Within DFT-r2SCAN, CaFe$_2$AsP [No. 107] is found to have a volume of 17.4 Å³/atom.
Experimentally, NbI5 (P-1) has a volume of 37.95 Å³/atom (diffraction). NbI5 [P-1] was studied in r²SCAN-L, where its volume equals 41.8 Å³/atom.
Within r²SCAN+U, CsNaNpCl$_6$ [No. 163] is found to have a volume of 37.2 Å³/atom.
Within DFT-r2SCAN, RaAmF$_5$ [No. 15] is found to have a volume of 16.8 Å³/atom.
Within HISS, CuGe$_2$As$_3$ [No. 9] is found to have a volume of 21.6 Å³/atom.
Within r²SCAN+D3(BJ)-ATM, AlB$_2$ [No. 191] is found to have a volume of 8.4 Å³/atom.
Bi$_3$W$_2$SbO$_{12}$ [No. 1] was studied in DFT-r2SCAN, where its volume equals 13.9 Å³/atom.
Ba$_2$Sn$_2$Sb$_3$ [No. 12] was studied in r²SCAN+rVV10, where its volume equals 35.6 Å³/atom.
CeAsOSe$_2$ [No. 11] was studied in DFT-r2SCAN, where its volume equals 22.3 Å³/atom.
Within r²SCAN+rVV10, RbHoSeS [No. 160] is found to have a volume of 28.1 Å³/atom.
Within DFT-r2SCAN, Ti3SnO [Cmcm] is found to have a volume of 14.8 Å³/atom.
LaYMg$_2$Au$_4$ [No. 166] was studied in DFT-r2SCAN, where its volume equals 22.1 Å³/atom.
BeCdSi$_2$As$_4$ [No. 82] was studied in DFT-PBEsol, where its volume equals 21.2 Å³/atom.
Within DFT-PBEsol, BaTiAs$_2$ [No. 63] is found to have a volume of 25.2 Å³/atom.
CsRbCd$_2$P$_2$ [No. 99] ((001)-plane biaxial strain: +0.8%) was studied in PET-MAD-S 1.6+D3(BJ) (machine-learned potential), where its volume equals 28.2 Å³/atom.
Hf$_3$NbN$_4$ [No. 69] was studied in DFT-PBEsol, where its volume equals 11.1 Å³/atom.
When RbVOF3 (Pbam) is measured, the volume is 15.86 Å³/atom (93 K, diffraction). Within r²SCAN+U, RbVOF3 [Pbam] is found to have a volume of 16.0 Å³/atom.
Within DFT-r2SCAN, Cu₃SmPb₂Sr₂O₈ [P4/mmm] is found to have a volume of 14.5 Å³/atom.
Measurements on CaMg2Sb2 (P-3m1) find a volume of 28.51 Å³/atom (diffraction). Within r²SCAN+rVV10, CaMg$_2$Sb$_2$ [No. 43] is found to have a volume of 30.1 Å³/atom.
Within r²SCAN+rVV10, C$_{15}$H$_{17}$ClCuN$_2$O$_2$ [No. 2] is found to have a volume of 9.2 Å³/atom.
In experiments on KAg2PS4 (I-42m), the volume is 22.56 Å³/atom (diffraction). KAg$_2$PS$_4$ [No. 121] was studied in B3LYP, where its volume equals 24.7 Å³/atom.
AgTl$_2$AsTe$_2$ [No. 119] was studied in r²SCAN+SOC, where its volume equals 33.5 Å³/atom.
As measured, Mg2Ni (P6222) has a volume of 17.25 Å³/atom (diffraction). Within BEEF-vdW, Mg$_2$Ni [No. 140] is found to have a volume of 17.4 Å³/atom.
Cs2Pt2Cd [R-3m] was studied in r²SCAN+rVV10, where its volume equals 41.8 Å³/atom.
Within DFT-r2SCAN, Ti3Pd3Ge2Si [Imm2] is found to have a volume of 17.1 Å³/atom.
Experiment gives Ba2YInSe5 (Cmc21) a volume of 29.37 Å³/atom (153 K, diffraction). Ba$_2$YInSe$_5$ [No. 36] was studied in DFT-PBEsol, where its volume equals 28.9 Å³/atom.
CsZr4Te2 [Cmcm] was studied in rev-vdW-DF2, where its volume equals 35.1 Å³/atom.
Within optB88-vdW, Ti$_2$Ta$_5$Mo [No. 139] is found to have a volume of 17.4 Å³/atom.
Sc$_5$Co$_2$Ag [No. 140] was studied in DFT-r2SCAN, where its volume equals 19.1 Å³/atom.
Within MACE-MPA-0+D3(BJ) (machine-learned potential), Li$_3$NbS$_2$Se$_2$ [No. 35] is found to have a volume of 27.3 Å³/atom.
NbRuCoGa [No. 216] was studied in DFT-r2SCAN, where its volume equals 14.0 Å³/atom.
Within DFT-r2SCAN, Cd$_4$SeTe$_3$ [No. 6] ((001)-plane biaxial strain: -1%) is found to have a volume of 33.3 Å³/atom.